Calculated properties

[r2SCAN] Pd2B/diamond (110) Schottky junction: interface energy per unit area = 4.41 J/m²
[r2SCAN] IrNiRhRu in R3m, No. 160: max. atomic-sphere spin moment m_s = 0.68 μ_B
[r2SCAN+rVV10] Nd2S2Te in P-3m1, No. 164: Nd RMS displacement per axis at 0 K = 0.037 angstrom, Te RMS displacement per axis at 0 K = 0.040 angstrom, S RMS displacement per axis at 0 K = 0.051 angstrom
[N12-SX] HfTe5 in Cm, sheet, 2 layers: computed minimum direct energy gap = 0.857 eV; vs measured: bulk HfTe5 (Cmcm): band gap = 0.01 eV (single crystal, 4.2 K, magneto-infrared Landau level spectroscopy)
[r2SCAN] CrTa6W5 in Immm, No. 71: density of states at the Fermi level = 0.58 per eV per atom
[HSE06 with spin–orbit coupling] rock-salt BaTe in Fm-3m, No. 225, valence-band holes: maximum power factor per unit relaxation time (PF/τ) for Seebeck magnitudes ≥ 100 μV/K at 600 K = 21 ×10¹⁰ W/(m K² s)
[r2SCAN+rVV10] CoNb2Se6 in C2/m, No. 12: modulus of the niobium nuclear quadrupole coupling e²Qq/h = 19.6 MHz, highest Nb NQR frequency = 3.25 MHz
[r2SCAN] Al7AuCa2 in P4mm, No. 99: bulk modulus B_0 = 71 GPa
[HSE06] diamond cubic Si in Fd-3m, No. 227, bismuth–selenium complex (Bi_Si–Se_Si): (0/1+) CTL above the VBM = 1.01 eV, (0/1+) CTL below the CBM = 0.13 eV
[rev-vdW-DF2] NbRu2Al in Fm-3m, +1.5% biaxial strain in the (001) plane: density of states within about 0.2 eV of the Fermi energy = 0.070 states/eV per atom, strain-induced change in total energy = 9.097 meV atom⁻¹, mean biaxial stress (tension positive) = 6.520 GPa
[r2SCAN] AsBiHfZr in P6_3mc, No. 186: plasma energy ħω_p = 2.36 eV, root-mean-square Fermi velocity = 4.28 ×10⁵ m/s, ρλ = 42.0 ×10⁻¹⁶ Ω m², smallest principal plasma frequency = 2.16 eV, largest intraband plasma frequency = 2.45 eV, ρ × λ (best axis) = 38.4 ×10⁻¹⁶ Ω m²
[r2SCAN+U] MnO6SbV in Pbcn, No. 60: absolute difference between majority- and minority-spin VBM energies = 1.69 eV, spin splitting between the conduction band edges = 0.45 eV
[r2SCAN] N2SSbTi4 in P-6m2, No. 187: real dielectric function ε_1(633 nm) = -2.0, imaginary dielectric function ε_2(633 nm) = 19
[r2SCAN+U] MgNi4CoO8 in P-1: saturation magnetization = 0.083 T
[HSEsol] O3SrZn2 in Immm, No. 71 (remark: without LO-TO splitting): highest optical phonon frequency at Γ = 610 cm-1
[PBEsol] AlCNZr3 in P-3m1, No. 164: lowest ω_opt(Γ) (< 0 if imaginary) = 57.74 cm-1, ρ_ph(300 K) in the ab plane = 52.09 micro-ohm cm, phonon-limited resistivity along the c axis at 300 K = 231.8 micro-ohm cm, electron-phonon coupling strength λ = 0.737, average distance an electron travels between collisions at 300 K = 4.992 nm
[r2SCAN] AgInLi2 in F-43m, No. 216: √⟨v_F²⟩ = 11.18 10⁵ m/s
[r2SCAN+U] CsMoO8S2 in P-3, No. 147: absolute difference between majority- and minority-spin VBM energies = 1.43 eV, spin splitting between the conduction band edges = 0.14 eV
[HSE06] Cu2MnTe2 in F-43m, No. 216: computed smallest valence-to-conduction band separation at the same k-point = 1.52 eV, computed SOC-corrected band gap = 1.35 eV
[r2SCAN with spin–orbit coupling] OsPS in P2_1/c, No. 14 (remark: The undoped crystal's own electrons and holes change the coefficient by 10 μV/K or more up to 10¹⁹ per cm³ at 900 K, and the second set's often at heavier doping and lower temperature too. Those values hang on the gap, and on giving electrons and holes the same relaxation time. r2SCAN usually makes a gap too narrow. HSE06 gives these bands a gap of 1.56 eV): number density of carriers of each sign without doping at 600 K = 2e+16 per cm³, number density of carriers of each sign without doping at 900 K = 1.1e+18 per cm³
[r2SCAN] La2PPt7Rh in Amm2, No. 38: La 5d partial density of states at the Fermi level per eV per La atom = 0.25, La 4f partial density of states at the Fermi level per eV per La atom = 0.040, Rh 4d partial density of states at the Fermi level per eV per Rh atom = 0.33, Pt 5d partial density of states at the Fermi level per eV per Pt atom = 0.36, P 3p partial density of states at the Fermi level per eV per P atom = 0.25
[r2SCAN with HSE06 band edges] TaPtGa in F-43m, interstitial H: zero-phonon line (ZPL) for hole capture at q = -1 = 0.89 eV, structural relaxation energy after a defect of charge -1 captures a hole = 0.12 eV, mean phonon energy ħω for hole capture at q = -1 = 24 meV, lower bound to the Huang-Rhys S factor for hole capture at a centre in charge state -1 = 4.9, classical barrier ΔE_b for non-radiative hole capture in the -1 charge state = 1.25 eV, emission peak energy for radiative hole capture in charge state -1 = 0.77 eV
[r2SCAN shifted to the HSE06 gap] spinel Al2HgS4: 589 nm absorption coefficient due to k-conserving transitions = 0.00 per μm, ideal solar cell efficiency for a 0.5 μm thick absorber with direct absorption only = 13.9 %
[PBEsol] CaTeF6 in Fm-3m: orientationally averaged effective hole mass (harmonic average) = 1.289 m_e, Hill shear modulus = 20.95 GPa, Young's modulus E in the Hill approximation = 55.90 GPa, second-order elastic constant C11 = 145.8 GPa, second-order elastic constant C12 = 11.36 GPa